Simulation summary

Calculations on rhombohedral YAsO3 (space group R3m) with GGA-PBEsol yield a lowest q = 0 optical phonon frequency ν_opt (minus sign if imaginary) of 133.1 1/cm, an ε∞ (isotropic average) of 3.492, a directionally averaged long-wavelength refractive index of 1.869 and a double refraction (ne − no) of -0.090. With r²SCAN, we obtain for monoclinic Cu2Ag5 (space group C2/m) an imaginary part of the interband dielectric function at 0.5 eV of 24, an imaginary part of the interband dielectric function at 0.75 eV of 9.8, an imaginary part of the interband dielectric function at 1 eV of 3.6, an imaginary part of the interband dielectric function at 1.25 eV of 1.9, an imaginary part of the interband dielectric function at 1.5 eV of 1.3 and an imaginary part of the interband dielectric function at 2 eV of 1.8. Calculations on trigonal Ce6CdSi2S14 (space group P3) with r²SCAN yield a Js of 0.13 T. Calculations on orthorhombic La4SiSbN (space group Cmcm) with r²SCAN+rVV10 yield a DOS(EF) (with SOC) of 0.55 per eV per atom. With r²SCAN, we obtain for rhombohedral Sr6Bi2Al12O27 (space group R3) an average electron effective mass of 1.70 m_0. Calculations on a-(Ta2O5)0.68(Nb2O5)0.18(Al2O3)0.14 with r²SCAN+rVV10 (remark: a learned potential made the glass; this method failed its lab check; its conductivities tend to be low) yield a kAF (T = 100 K) of 0.364 W/(m K), a kAF (T = 150 K) of 0.496 W/(m K), a kAF (T = 200 K) of 0.591 W/(m K), a kAF (T = 250 K) of 0.661 W/(m K), a kAF (T = 400 K) of 0.782 W/(m K) and a kAF (T = 500 K) of 0.822 W/(m K). Calculations on orthorhombic Cd2HgZnSe4 (space group Ima2) with Stillinger-Weber (force field) yield a polycrystalline transverse sound velocity of 2.101 km/s and a Debye temperature (elastic) of 234.0 K. With r²SCAN, we obtain for the (010) surface of monoclinic ZnC2O4 (zinc(II) oxalate) (space group P2_1/c) a specific surface energy of 0.2 J/m². Calculations on Y3Ni2Al9 (space group Immm) with r²SCAN yield an intraband plasma frequency of 3.74 eV, a √⟨v_F²⟩ of 5.12 ×10⁵ m/s, an interconnect figure of merit ρλ of 19.2 ×10⁻¹⁶ Ω m², an ωp,min of 2.61 eV, a max. plasma freq. of 4.22 eV and a ρλ product along the best axis of 15.6 ×10⁻¹⁶ Ω m². Calculations on the (100) surface of rock-salt cadmium monosulfide (terminated by CdS over CdS) with r²SCAN yield an average surface stress (fxx + fyy)/2 (positive in tension) of 0.6 N/m. Calculations on I substituting for Se in La4PtSeS2 (space group P2/m) (1 in 4) with r²SCAN yield a lattice parameter along the a axis of 7.438 Å, a unit-cell edge length b of 4.182 Å, a cell parameter along the c axis of 7.496 Å, an avg. dopant–NN distance (6 neighbors) of 3.191 Å and a relative change in mean atomic volume of 1.153 %. Calculations on orthorhombic SrPt3Ge (space group Cmcm) with r²SCAN yield a real part of the relative permittivity at 633 nm of -1.4 and an imaginary part of the dielectric function at 633 nm of 19. With r²SCAN+U, we obtain for orthorhombic Ag2NiFeF7 (space group Imma) a bulk/shear modulus ratio of 2.88, a longitudinal wave velocity of 4.84 km/s, a transverse wave speed cT of 2.36 km/s, an average acoustic velocity of 2.65 km/s, a ΘD of 334 K and a κ_min of 0.95 W/(m K). With HSE06, we obtain for Tl2PbMnCl8 (space group P2/m) a calculated smallest valence-to-conduction band separation at the same k-point of 0.53 eV. With HSE06+D3, we obtain for triclinic C20H16Br2 (space group P-1) (remark: doubtful) a hole conductivity effective mass (directional harmonic mean) of 6.335 m_0. Calculations on triclinic Ag(C4H6N2S)(NO3) (space group P-1) with HSE06 yield a calculated band-gap energy of 4.2 eV. Calculations on tetragonal ScTe (scandium monotelluride) (space group P4/nmm) with HSE06 yield a calculated band-gap energy of 0.0 eV. With r²SCAN with HSE06 band edges, we obtain for Zr substituting for La in monoclinic La4Al2O9 (space group P2_1/c) (Wyckoff 4e, x = 0.47, y = 0.58, z = 0.19) an E(0/+) - E_VBM of 5.11 eV, an E_CBM - E(0/+) of 0.60 eV, an E(-/0) - E_VBM of 5.45 eV and an E_CBM - E(-/0) of 0.26 eV. Calculations on Cr2VMoO6 (space group R3) with r²SCAN+U yield a bulk modulus K of 221 GPa. Calculations on Ge on Zr's site in HfZrO4 (space group Cmmm) with r²SCAN with HSE06 band edges yield an E(0/+) - E_VBM of 0.73 eV, an E_CBM - E(0/+) of 4.57 eV, an E(2-/0) - E_VBM of 3.90 eV and an E_CBM - E(2-/0) of 1.40 eV. With r²SCAN+rVV10, we obtain for body-centered cubic W(100) on Ta4N5(001) an interfacial work of separation of 6.18 J/m², a d_min (film–substrate) of 2.07 Å and an interfacial contact potential of 1.83 eV. Calculations on monoclinic As2Se3 (diarsenic triselenide) (space group C2/m) with HSE06+SOC yield an undoped electrical conductivity over relaxation time along the best-conducting direction at 600 K of 0.0016 ×10¹⁸ per Ω m s, an undoped electrical conductivity over relaxation time along the best-conducting direction at 900 K of 0.072 ×10¹⁸ per Ω m s, an electrical conductivity divided by relaxation time (undoped, second-best conducting axis, 600 K) of 0.00093 ×10¹⁸ per Ω m s and an electrical conductivity divided by relaxation time (undoped, second-best conducting axis, 900 K) of 0.036 ×10¹⁸ per Ω m s. Calculations on monoclinic Ba8Pd2Cu (space group C2/m) with r²SCAN+rVV10 yield a density of states at the Fermi level of 0.61 per eV per atom. Calculations on monoclinic TlAlTe2 (space group C2/m) with r²SCAN+rVV10 yield a mh* at 4° from [101] of 0.55 m_0, a mh* along b of 0.57 m_0 and a mh* at 9° from [10−1] of 2.3 m_0. Calculations on tetragonal Ca2RuPtN (space group P4/mmm) with r²SCAN yield a density of states at the Fermi level of 0.39 per eV per atom. With LDA, we obtain for orthorhombic Si2CGe (space group Pmm2) a mean density of states in a window of roughly ±0.2 eV centred on EF of 0.200 states/eV per atom and an average band velocity magnitude at EF of 5.863 10⁵ m/s. Calculations on monoclinic Y8P4Se3 (space group C2/m) with r²SCAN yield a per-atom electron population of the occupied Y(4d) states of 2.1, a per-atom electron population of the occupied P(3p) states of 4.0, a band center ε_3p − EF of occupied P states of -3.21 eV, a per-atom electron population of the occupied Se(4p) states of 4.6 and a band center ε_4p − EF of occupied Se states of -4.91 eV. Calculations on cubic Ag3AsO4 (trisilver arsenate) (space group P-43n) with r²SCAN yield a pressure coefficient of the highest-frequency mode of 4.7 cm-1/GPa, a Grüneisen parameter of the highest-frequency mode of 0.53, a minimum mode Grüneisen parameter for frequencies at or above 50 cm-1 of 0.39 and an incompressibility of 86 GPa. When Ga0.5In0.5As (alloy, F-43m) is measured, the band gap is 0.72 eV (polycrystal, 300 K, direct, n = 5e16 to 2.5e18 cm-3, photoconductivity). Calculations on orthorhombic InGaAs2 (space group Pna2_1) with HSE06 yield a calculated band-gap energy of 0.8 eV. With r²SCAN, we obtain for trigonal InTiNbO6 (space group P-31c) a calculated smallest valence-to-conduction band separation at the same k-point of 3.20 eV. With r²SCAN+rVV10 shifted to the HSE06 gap, we obtain for tetragonal TlReO2F4 (space group P-42_1m) a RI (long-wavelength limit) of 1.82, an electronic contribution to the dielectric constant of 3.31, an index of refraction at 589 nm of 1.87, a zero-frequency electronic birefringence Δn(0) of 0.032, a 589 nm birefringence of 0.039 and a νd of 24. In experiments on Ga2Se3 (Cc), the volume is 24.56 Å³/atom (diffraction). Calculations on orthorhombic Ga2Se3 (space group Imm2) with r²SCANh yield a volume per atom of 25 A^3/atom.